Q: What does r2SCAN+rVV10 give for orthorhombic Sc(SeH)Se (space group Pmn2₁)?
A: The calculated lowest direct bandgap is 1.45 eV.

Q: What does DFT-HSE06 give for BaSm2S4 (space group Pnma) (remark: 4f levels left out)?
A: The calculated lowest direct bandgap is 2.55 eV.

Task: estimate the r2SCAN+U result for tetragonal Ca₃Ni₂V₃O₁₂ (space group I4̄2d).
Answer: calculated lowest direct bandgap 0.68 eV

Task: estimate the DFT-HSE06 result for monoclinic K₃NbO(HF₂)F₅ (space group C2/c).
Answer: calculated lowest direct bandgap 6.31 eV and calculated band-gap energy (incl. SOC) 6.30 eV

Task: estimate the DFT-HSE06 result for tetragonal CaPbSe₂ (space group I4₁/amd).
Answer: calculated lowest direct bandgap 1.86 eV and calculated band-gap energy (incl. SOC) 1.21 eV

Task: estimate the DFT-HSE06 result for MoAsSe2 (space group P3).
Answer: calculated lowest direct bandgap 1.17 eV

Task: estimate the DFT-HSE06 result for hexagonal germanium oxide.
Answer: calculated lowest direct bandgap 5.52 eV and calculated band-gap energy (incl. SOC) 5.46 eV
Experiment gives it a band gap of 6.6 eV (hexagonal, quartz type).

Task: estimate the DFT-HSE06 result for Cu2GeSiTe4 (space group Fmm2).
Answer: calculated lowest direct bandgap 0.78 eV, calculated band-gap energy (incl. SOC) 0.12 eV and calculated minimum direct band gap with spin-orbit coupling 0.64 eV

Q: What does r2SCAN+rVV10 give for cubic Cs₂NaGdAt₆ (space group Fm3̄m)?
A: The calculated lowest direct bandgap is 2.24 eV and the calculated band-gap energy (incl. SOC) is 1.60 eV.

Q: What does GW (G0W0 from r2SCAN) give for orthorhombic indium titanate (space group Pnma)?
A: The calculated lowest direct bandgap is 3.83 eV, the QP renormalization factor Z_VBM is 0.75, the renormalisation factor Z at the conduction-band minimum is 0.82, the calculated band-gap energy (incl. SOC) is 3.80 eV and the calculated minimum direct band gap with spin-orbit coupling is 3.83 eV.

Q: What does DFT-HSE06 give for monoclinic Li₄CrSiO₆ (space group C2)?
A: The calculated lowest direct bandgap is 2.41 eV.

Task: estimate the DFT-HSE06 result for monoclinic Cs₂Li₂SnBr₆ (space group C2/m).
Answer: calculated lowest direct bandgap 3.96 eV, calculated band-gap energy (incl. SOC) 3.63 eV and calculated minimum direct band gap with spin-orbit coupling 3.90 eV

Q: What does DFT-HSE06 give for monoclinic RbNa₂Mn₃(P₂O₇)₂Cl (space group C2/c)?
A: The calculated lowest direct bandgap is 5.19 eV.

Task: estimate the DFT-HSE06 result for cubic Tb₃Cu₃Sb₄ (space group I4̄3d) (remark: 4f levels left out).
Answer: calculated lowest direct bandgap 0.65 eV

Task: estimate the DFT-HSE06 result for cubic GaTaF₆ (space group Fm3̄m).
Answer: calculated lowest direct bandgap 5.34 eV, calculated band-gap energy (incl. SOC) 5.23 eV and calculated minimum direct band gap with spin-orbit coupling 5.23 eV

Q: What does DFT-HSE06 give for Hf3ZrO8 (space group I-42m)?
A: The calculated lowest direct bandgap is 6.19 eV and the calculated band-gap energy (incl. SOC) is 6.16 eV.

Task: estimate the B3LYP result for orthorhombic perovskite terbium scandate (geometry optimized with r2SCAN) (remark: 4f levels left out).
Answer: calculated lowest direct bandgap 6.59 eV
As measured, TbScO3 (Pnma) has a band gap of 5.61 eV (film, ellipsometry).

Q: What does r2SCAN+rVV10 give for monoclinic C₃H₇Br₂NO₂Pb (space group P2₁/c)?
A: The calculated lowest direct bandgap is 2.77 eV and the calculated band-gap energy (incl. SOC) is 2.24 eV.

Task: estimate the DFT-HSE06 result for K6AtCl5 (space group C2/m).
Answer: calculated lowest direct bandgap 5.14 eV, calculated band-gap energy (incl. SOC) 4.44 eV and calculated minimum direct band gap with spin-orbit coupling 4.44 eV

Task: estimate the DFT-r2SCAN result for tetragonal LiBe₂GaTe₄ (space group I4̄2m).
Answer: calculated lowest direct bandgap 2.56 eV

Q: What does DFT-HSE06 give for monoclinic KTlRuCl₆ (space group C2)?
A: The calculated lowest direct bandgap is 1.67 eV.

Task: estimate the DFT-HSE06 result for GdGaO3 (space group Pnma).
Answer: calculated lowest direct bandgap 5.73 eV and calculated band-gap energy (incl. SOC) 5.71 eV

Q: What does DFT-HSE06 give for LaCuHf2N4 (space group Cmcm)?
A: The calculated lowest direct bandgap is 1.07 eV, the calculated band-gap energy (incl. SOC) is 1.01 eV and the calculated minimum direct band gap with spin-orbit coupling is 1.07 eV.

Q: What does DFT-HSE06 give for monoclinic CuC₄N₂H₄Cl₂ (space group C2/m)?
A: The calculated lowest direct bandgap is 3.25 eV.